When unstrained LiAlO2 (phase not stated) is measured, the Debye temperature is 676 K (calorimetric, low-temperature heat capacity).
Task: estimate the DFT (PBEsol) result for layered α-LiAlO₂ (+0.8% biaxial strain in the (11-20) plane).
Answer: longitudinal sound speed in the polycrystalline material 9.063 km/s, polycrystalline transverse sound velocity 5.505 km/s and Debye temperature from elastic constants 898.9 K

Q: What does DFT (PBEsol) give for ordered Sn₀.₅Ge₀.₅O₂ (No. 119) (-1.5% biaxial strain in the (100) plane)?
A: The longitudinal sound speed in the polycrystalline material is 6.616 km/s, the polycrystalline transverse sound velocity is 3.245 km/s and the Debye temperature from elastic constants is 474.9 K.

Task: estimate the PET-OMAD-S (machine-learned potential) result for In4SbN3 (P-43m).
Answer: longitudinal sound speed in the polycrystalline material 4.499 km/s, polycrystalline transverse sound velocity 2.157 km/s and Debye temperature from elastic constants 268.6 K

Task: estimate the DFT (PBEsol) result for ordered Ga₀.₅Al₀.₅N (No. 160) (-1% uniaxial strain along [1-100]).
Answer: longitudinal sound speed in the polycrystalline material 8.551 km/s, polycrystalline transverse sound velocity 4.836 km/s and Debye temperature from elastic constants 722.4 K

Experiment gives Pt (Fm-3m) at ambient pressure a longitudinal speed of sound of 3.96 km/s (298 K), a transverse speed of sound of 1730 m/s (293 K) and a Debye temperature of 237 K (calorimetric).
Task: estimate the PET-OMAD-S (machine-learned potential) result for Pt (No. 225) (at 2.5 GPa).
Answer: longitudinal sound speed in the polycrystalline material 3.926 km/s, polycrystalline transverse sound velocity 1.404 km/s and Debye temperature from elastic constants 193.2 K

Q: What does DFT (PBEsol) give for antifluorite Li₂O?
A: The longitudinal sound speed in the polycrystalline material is 9.294 km/s, the polycrystalline transverse sound velocity is 5.873 km/s and the Debye temperature from elastic constants is 961.5 K.

Task: estimate the DFT (PBEsol) result for Al3 B1 P4 (No. 215).
Answer: longitudinal sound speed in the polycrystalline material 8.446 km/s, polycrystalline transverse sound velocity 4.823 km/s and Debye temperature from elastic constants 608.9 K

When unstrained BN (w-BN (wurtzite), P63mc) is measured, the Debye temperature is 1460 K. When unstrained BN (wurtzite, P63mc) is measured, the longitudinal speed of sound is 16000 m/s (orientational average, inelastic X-ray scattering) and the transverse speed of sound is 11450 m/s (orientational average, inelastic X-ray scattering).
Q: What does DFT (PBEsol) give for w-BN (+1.5% shear strain between [1-100] and [0001])?
A: The longitudinal sound speed in the polycrystalline material is 16.09 km/s, the polycrystalline transverse sound velocity is 10.56 km/s and the Debye temperature from elastic constants is 1908 K.

Q: What does DFT (r2SCAN) give for W₂PdB₂ (tungsten palladium boride) (No. 71)?
A: The longitudinal sound speed in the polycrystalline material is 5.797 km/s, the polycrystalline transverse sound velocity is 3.029 km/s and the Debye temperature from elastic constants is 449.4 K.

Q: What does DFT (PBEsol) give for Cd4TeS3 (Cm)?
A: The longitudinal sound speed in the polycrystalline material is 3.797 km/s, the polycrystalline transverse sound velocity is 1.738 km/s and the Debye temperature from elastic constants is 194.5 K.

When CsI (Pm-3m) is measured, the longitudinal speed of sound is 2.212 km/s (CsCl structure, polycrystal, derived from elastic constants and density, VRH average), the transverse speed of sound is 1.267 km/s (CsCl structure, polycrystal, derived from elastic constants and density, VRH average) and the Debye temperature is 126 K (from the elastic constants, on a single crystal).
Q: What does DFT (PBE) give for B2 CsI?
A: The longitudinal sound speed in the polycrystalline material is 2.361 km/s, the polycrystalline transverse sound velocity is 1.329 km/s and the Debye temperature from elastic constants is 121.4 K.

As measured, CoAl (Pm-3m) has a Debye temperature of 630 K (calorimetric, adiabatic low-temperature calorimetry).
Q: What does PET-OMAD-S (machine-learned potential) give for CoAl (R-3m)?
A: The longitudinal sound speed in the polycrystalline material is 7.237 km/s, the polycrystalline transverse sound velocity is 4.244 km/s and the Debye temperature from elastic constants is 625.3 K.

Task: estimate the PET-OMAD-S (machine-learned potential) result for antifluorite Li2S (Fm-3m) (at 15 GPa).
Answer: longitudinal sound speed in the polycrystalline material 8.434 km/s, polycrystalline transverse sound velocity 4.789 km/s and Debye temperature from elastic constants 694.4 K

As measured, InAs (F-43m) at ambient pressure has a longitudinal speed of sound of 4.35 km/s, a transverse speed of sound of 2.35 km/s and a Debye temperature of 249 K (bulk value).
Q: What does PET-OMAD-S (machine-learned potential) give for zinc-blende InAs (F-43m) (at 3 GPa)?
A: The longitudinal sound speed in the polycrystalline material is 4.141 km/s, the polycrystalline transverse sound velocity is 2.066 km/s and the Debye temperature from elastic constants is 230.3 K.

Task: estimate the DFT (PBEsol) result for niningerite (MgS) (+3% shear strain between [110] and [001]).
Answer: longitudinal sound speed in the polycrystalline material 7.501 km/s, polycrystalline transverse sound velocity 4.515 km/s and Debye temperature from elastic constants 573.9 K